Calculated properties

At the PET-OMat-S+D3(BJ) (machine-learned potential) level, PbMg3Se4 (space group No. 215) shows a longitudinal speed of sound in a polycrystal of 3.257 km/s, a transverse speed of sound in a polycrystal of 0.769 km/s and an elastic Debye temperature of 85.15 K.

According to isotropic Eliashberg theory in PBEsol, 1T-TiSe2 (space group P-3m1) has a superconducting temperature by isotropic Eliashberg theory of 1.2 K.

At the r²SCAN level, ZrLi2N2 (space group No. 164) shows a bulk modulus of 143 GPa.

According to HSE06, Sn4Cs2Se9 (space group No. 1) has a calculated least direct gap of 1.67 eV.

At the DD-r2SCANH level, Li2CaO2 (space group P-3m1) shows a calculated band gap of 7.45 eV.

According to r2SCAN, with a core hole, V12Sr19O49 (space group No. 143) (element: O) has a mean O 1s binding energy with a core hole of 529.69 eV and a range of the O 1s binding energies over the sites of 3.72 eV.

According to PBEsol (on a learned potential's structures, which DFT didn't relax again where its forces were small, with any size correction from that potential's own relaxations), Ca3PBrCl2 (space group P4/mmm) (ion: Ca, by: vacancy, directions: 3) has a migration barrier for Ca by vacancies in all three directions of 1.09 eV.

At the r2SCAN+U level, Ti3O4 (space group No. 88) shows a formation energy of -2.92 eV per atom.

According to r2SCAN+rVV10, ScB3C3 (space group No. 193) has a net magnetic moment of 0.00 μB per atom.

Experiment gives unstrained SrCl2 (Fm-3m) a volume of 28.23 Å³/atom (diffraction). At the GGA-PBE level, fluorite-type SrCl2 (space group No. 225) (uniaxial [111] strain of -4.5%) shows a volume of 29.1 Å³ per atom.

According to r²SCAN, monoclinic BaCO3 (space group P21/m) has a net magnetic moment of 0.00 μB per atom.

At the r2SCAN+rVV10 level, Rb4Li2CdTe4 (space group Amm2) shows a net magnetic moment of 0.00 μB per atom.

At the r2SCAN+rVV10 level, Co2ZnCs2Se4 (space group No. 134) shows a net magnetic moment of 0.00 μB per atom.

At the r2SCAN, static, by perturbation theory level, TiBeK2O4 (space group No. 4) shows a powder-averaged static d of 3.52 pm/V and a largest static d for like polarisations of 4.81 pm/V.

According to EAM (force field), Al (under biaxial strain of -0.75% in the (001) plane) has an energy relative to the unstrained cell of 0.637 meV/atom and a mean in-plane stress, positive in tension of -0.823 GPa.

According to PBEsol+DMFT at 600 K, paramagnetic, cubic double perovskite RuCrSr2O6 (double counting: following, kelvin: 600) has a paramagnet's gap by DMFT of 1.3 eV, a paramagnet's largest lasting local moment along one axis by DMFT of 2.8 μB and a largest instantaneous local moment along one axis by DMFT of 3.00 μB.